When BeHgS$_2$ (space group #8) is calculated with DFT-HSE06, the density is 5.909 g/cm³, the mean distance to the nearest neighbour is 2.215 Å, the lattice constant a is 12.43 Å, the lattice constant b is 3.710 Å, the lattice constant c is 6.744 Å and the β of the conventional cell is 98.22 °.

We ran DFT-r2SCAN on Mn5Si3-type Zr5Si3 (space group P63/mcm) and found that its volume is 19.3 Å³/atom. Measurements on Zr5Si3 (P63/mcm) find a volume of 18.71 Å³/atom (diffraction).

We ran r²SCAN with spin–orbit coupling on free holes in Sn$_3$Se$_2$S$_2$ (space group #12) (remark: The undoped crystal's own electrons and holes change the coefficient by 10 μV/K or more up to 10¹⁸ per cm³ at 600 K and up to 10¹⁹ at 900 K, and the second set's often at heavier doping and lower temperature too. Those values, of which some even have their sign reversed, hang on the gap, and on giving electrons and holes the same relaxation time. r2SCAN usually makes a gap too narrow. HSE06 gives these bands a gap of 0.94 eV) and found that its highest power factor over relaxation time (300 K) is 6.4 ×10¹⁰ W/(m K² s), its highest power factor over relaxation time (600 K) is 14 ×10¹⁰ W/(m K² s) and its highest power factor over relaxation time (900 K) is 21 ×10¹⁰ W/(m K² s).

We ran DFT-r2SCAN on Ca$_3$Mg$_7$Sn$_4$ (space group #12) and found that its states at the Fermi level is 0.31 per eV per atom.

We ran DFT-PBEsol on HfTi$_2$AlB (space group #123) (in the HfTi$_2$InB lattice) and found that its lowest optical phonon at the zone centre (negative if imaginary) is 153.7 cm⁻¹.

We ran r²SCAN+rVV10 on a PaN(111)/SrS(100) junction (remark: this method failed a lab check: work of separation) and found that its work of separation is 0.862 J/m².

We ran MS-PBEl on LaY$_4$ (space group #87) and found that its volume is 34.3 Å³/atom.

When Cs2CaP4O12 (space group I-4) is calculated with r²SCAN with spin–orbit coupling, the valence spin splitting is 5 meV and the conduction spin splitting is 0.00 meV.

When NaTlMg$_2$Cl$_8$ (space group #10) is calculated with DFT-r2SCAN, the electron density of states mass is 0.78 m_e, the effective density of conduction states at 300 K is 1.7e+19 per cm³, the distance to the next conduction band is 4.40 eV, the hole mass is 4.8 m_e, the hole density of states mass is 7.6 m_e and the effective density of valence states at 300 K is 5.3e+20 per cm³.

When InGa$_6$P$_4$Sb$_3$ (space group #8) (under uniaxial strain of +1.5% in the [010] direction) is calculated with DFT-PBEsol (remark: doubtful: the gap is so narrow that the bands may be crossed or inverted), the calculated band gap is 0.08 eV.

We ran DFT-r2SCAN on MoPd$_6$Ag (space group #123) and found that its states at the Fermi level per eV per atom of its element (Mo 4d) is 1.33, its states at the Fermi level per eV per atom of its element (Pd 4d) is 0.41 and its states at the Fermi level per eV per atom of its element (Ag 4d) is 0.14.

When Pb$_4$CdSnS$_6$ (space group #164) is calculated with DFT-PBEsol, the formation energy is -0.54 eV/atom.

When NaYPaS$_4$ (space group #74) is calculated with r²SCAN+rVV10, the mean electron effective mass is 1.30 m_e.

We ran r²SCAN+rVV10 on C10H16O4S2 (space group P-1) and found that its distance to the next valence band is 0.16 eV.

We ran DFT (LDA) on BaPbHgO$_2$Br$_2$ (space group #8) (remark: doubtful) and found that its hole mass (harmonic mean over directions) is 2.305 m_e.

We ran SCAN+rVV10 on Ca$_2$CdTe$_3$ (space group #164) and found that its calculated smallest direct gap is 1.962 eV.

We ran DFT-r2SCAN on Zr5TiPd4 (space group P4/mmm) and found that its formation energy is -0.48 eV/atom.

When a native oxygen interstitial in brannerite-type magnesium metavanadate (space group #12) is calculated with r²SCAN with HSE06 band edges, the unpaired electrons (charge +3) is 1, the unpaired electrons (charge +2) is 0.00, the unpaired electrons (charge +1) is 1, the unpaired electrons (charge 0) is 0.00 and the unpaired electrons (charge -2) is 0.00.

We ran r²SCAN+rVV10 on Co2VTe6 (space group C2/m) and found that its electrons per atom (filled shells, Te 5p) is 4.2 and its band centre from the Fermi level (filled shells, Te 5p) is -3.18 eV.

When ScZrTiAl (space group P4/nmm) is calculated with DFT-r2SCAN, the resistivity times mean free path along worst axis is 28.2 ×10⁻¹⁶ Ω m².

When Pu$_2$(CN$_2$)$_3$ (space group #12) is calculated with DFT-HSE06, the calculated least direct gap is 2.76 eV.

We ran r²SCAN+U on Ac$_3$Al$_2$MoO$_9$ (space group #164) and found that its volume is 12.3 Å³/atom.

We ran DFT-HSE06 on Cu$_2$CdSiS$_4$ (space group #121) and found that its electronic permittivity is 6.06, its refractive index is 2.46, its birefringence is 0.015, its reflectance below the gap is 0.178 and its electronic polarisability is 22.9 Å³ per formula unit.

We ran r²SCAN+rVV10 on Hf2Zn (space group I4/mmm) and found that its density is 12.11 g/cm³, its energy above competing phases is -14 meV/atom, its cohesive energy is 5.22 eV/atom and its states at Fermi level is 0.66 per eV per atom.